## tetragonal HfSiC2 (P-4m2), +2% biaxial strain parallel to (001), zero out-of-plane strain
DFT (PBE) results
computed VBM–CBM gap: 0.0 eV

## zinc aluminate spinel (Fd-3m), at 6 GPa
PET-OMat-S (machine-learned potential) results
volume: 9 Å3/atom
experiment: ZnAl2O4 (Fd-3m) at ambient pressure: volume 9.46 Å³/atom (diffraction)

## monoclinic ScCr2O3Cl3 (P2_1/m)
r²SCAN+rVV10 results
crystal density: 3.36 g/cc
ΔE vs. competing phases: 31 meV/atom
cohesive energy of the solid: 5.17 eV atom⁻¹

## orthorhombic Tl2Cu2HfSe4 (C222)
HSE06 hybrid DFT results
computed minimum direct band gap: 2.32 eV

## chalcopyrite zinc germanium arsenide (I-42d)
HSE06@PBE results
computed minimum direct band gap: 0.918 eV
experiment: band gap 1.15 eV (chalcopyrite, 300 K)

## monoclinic CaCuBO3 (P2_1/m)
HSE06 hybrid DFT results
computed VBM–CBM gap: 2.9 eV

## trigonal LaGeTaO6 (P312)
r²SCAN, static, by perturbation theory results
powder-averaged static SHG coefficient: 0.76 pm/V
maximum co-polarised NLO coefficient d in the static limit: 1.10 pm/V

## orthorhombic ScTcB2 (Pnma)
r²SCAN, from the Fermi surface results
average Drude plasma frequency: 1.09 eV

## CrCl3 (R-3c)
DFT (PBE) results
magnetic moment per atom: 0.8 μB per atom
experiment: CrCl3 (rhombohedral low-temperature phase, R-3): saturation moment per atom 0.75 μB (in a saturating field, 2 K, magnetization)

## rhombohedral Co2IO6 (R3)
r2SCAN meta-GGA results
volume: 11 Å3/atom

## rhombohedral BiSbSe2Te (R3m)
r²SCAN+D3(BJ) results
ΔHf: -0.3 eV atom⁻¹

## monoclinic KGeBrF2 (P2_1/m)
r²SCAN+rVV10 results
volume: 23 Å3/atom

## B1 lead telluride
DFT (PBEsol) results
polycrystalline shear modulus in the Voigt-Reuss-Hill approximation: 27.12 GPa
Hill-averaged Young's modulus: 67.77 GPa
C11: 125.6 GPa
C12: 4.72 GPa
C44: 14.79 GPa
frequency of the highest optical mode at Γ in the computed cell: 81.36 cm-1
experiment: shear modulus 22 GPa (cubic, 293 K, polycrystal average from single-crystal data), Young's modulus 56 GPa (cubic, 293 K, polycrystal average from single-crystal data), C11 107.95 GPa (single crystal, 303.2 K), C12 7 GPa (single crystal, 300 K), C44 13 GPa (rock salt, 300 K)

## monoclinic MnGa2I8 (C2/m)
r²SCAN+U+rVV10 results
maximum local magnetic moment: 4.62 μB
μ0M: 0.00 T
energy of the lowest non-ferromagnetic order relative to the ferromagnetic state: -1 meV per magnetic atom

## monoclinic Zn2H4C(CO3)2 (Cm)
DFT (PBEsol) results
crystal density: 3.00 g/cc

## tetragonal silver mercury iodide (P-4m2)
HSE06 hybrid DFT results
computed VBM–CBM gap: 2.0 eV
experiment: Ag2HgI4 (I-4): band gap 2.45 eV (nanostructure, diffuse reflectance)

## monoclinic BiHgS2Cl (C2/m)
vdW-DF3-opt2 results
crystal density: 6.33 g/cc
ΔE vs. competing phases: 53 meV/atom

## orthorhombic NaTaWB6 (Pbam)
r2SCAN meta-GGA results
ΔHf: -0.3 eV atom⁻¹

## rock-salt titanium carbide, +1.2% isotropic strain within the (001) plane
DFT (PBE) results
density of states within about 0.2 eV of the Fermi energy: 0.151 states/eV per atom
average Fermi velocity: 5.656 10⁵ m/s
strain energy per atom: 5.024 meV/atom
mean in-plane normal stress in the tension-positive convention: 6.405 GPa

## hexagonal LaRhPb (P-62m)
r2SCAN meta-GGA results
magnetic moment per atom: 0.0 μB per atom

## orthorhombic AuAlS3 (Pmma)
HSE06+D3 results
volume: 21 Å3/atom

## tetragonal Ti2NbSi (I-4)
PBEsol, from the Fermi surface results
average Drude plasma frequency: 1.26 eV

## TiCuAl (F-43m)
DFT (PBEsol) results
lowest zone-center optical phonon frequency (negative if imaginary): 266.8 cm-1

## cubic Rb2ScNpO6 (Fm-3m)
r2SCAN meta-GGA results
volume: 15 Å3/atom